Calculated properties

Formula & Space group & Theory & Result & lab value \\
\hline
Hf1 O8 Zr3 & P$\bar{1}$ & DFT-r2SCAN & shear modulus 94.6 GPa; Young's modulus 244 GPa; Poisson ratio 0.29; density 6.84 g/cm³; hydrostatic bulk modulus 181 GPa; universal anisotropy index 0.70 & - \\
Hf1 Mg1 Sb1 & P4/nmm & DFT-r2SCAN & shear modulus 45.2 GPa; Young's modulus 114 GPa; Poisson ratio 0.26; density 7.91 g/cm³; hydrostatic bulk modulus 78.6 GPa; universal anisotropy index 0.35 & - \\
CaGd2O4 & Cmcm & DFT-r2SCAN & shear modulus 37.0 GPa; Young's modulus 101 GPa; Poisson ratio 0.36; density 6.76 g/cm³; hydrostatic bulk modulus 121 GPa; universal anisotropy index 10 & - \\
Hf1 Ir1 Pt1 Zn1 & I$\bar{4}$m2 & DFT-r2SCAN & shear modulus 84.6 GPa; Young's modulus 225 GPa; Poisson ratio 0.33; density 16.7 g/cm³; hydrostatic bulk modulus 216 GPa; universal anisotropy index 0.90 & - \\
calcium metaborate & P2$_{1}$/c & DFT-r2SCAN & shear modulus 107 GPa; Young's modulus 265 GPa & - \\
Nb2Se3 & P21/m & DFT-r2SCAN & shear modulus 44.2 GPa; Young's modulus 110 GPa; Poisson ratio 0.24; density 6.80 g/cm³; hydrostatic bulk modulus 67.9 GPa; universal anisotropy index 0.54 & density = 7.012 g/cm³ (Mo2S3 type, X-ray density, X-ray diffraction) \\
Mg1 O3 V1 & Cmcm & r2SCAN+U & shear modulus 36.7 GPa; Young's modulus 99.9 GPa; Poisson ratio 0.36; density 2.95 g/cm³; hydrostatic bulk modulus 120 GPa; universal anisotropy index 2.6 & - \\
Ge6 Mn4 Zr1 & Fmm2 & DFT-r2SCAN & shear modulus 51.4 GPa; Young's modulus 131 GPa; Poisson ratio 0.27; density 7.05 g/cm³; hydrostatic bulk modulus 96.8 GPa; universal anisotropy index 0.36 & - \\
Al6 Mg1 Zr7 & P$\bar{6}$m2 & DFT-r2SCAN & shear modulus 78 GPa; Young's modulus 188 GPa & - \\
Fe1 O4 Sn1 Zn1 & Imma & r2SCAN+U & shear modulus 35.1 GPa; Young's modulus 98.0 GPa; Poisson ratio 0.40; density 6.13 g/cm³; hydrostatic bulk modulus 158 GPa; universal anisotropy index 15 & - \\
silver tetrachloroaurate & C2/c & r2SCAN+D4 & shear modulus 6 GPa; Young's modulus 17 GPa & - \\
MgSc2Hf3N6 & C2/m & DFT-r2SCAN & shear modulus 176 GPa; Young's modulus 420 GPa; Poisson ratio 0.20; density 8.93 g/cm³; hydrostatic bulk modulus 230 GPa; universal anisotropy index 0.01 & - \\
N4 O1 Sr8 & F$\bar{4}$3m & r2SCAN+rVV10 & shear modulus 18.3 GPa; Young's modulus 48.6 GPa; Poisson ratio 0.33; density 3.97 g/cm³; hydrostatic bulk modulus 46.4 GPa; universal anisotropy index 1.7 & - \\
davemaoite (monocalcium silicate) & Pm$\bar{3}$m & DFT-r2SCAN & shear modulus 171 GPa; Young's modulus 416 GPa & - \\
Mg2PN3 & Cmc21 & r2SCAN+rVV10 & shear modulus 94 GPa; Young's modulus 237 GPa & - \\
manganese mononitride & Pmmn & DFT-r2SCAN & shear modulus 31.5 GPa; Young's modulus 85.2 GPa; Poisson ratio 0.35; density 4.91 g/cm³; hydrostatic bulk modulus 88.2 GPa; universal anisotropy index 1.8 & MnN (I4/mmm): bulk modulus = 173 GPa (powder, X-ray diffraction in a diamond anvil cell) \\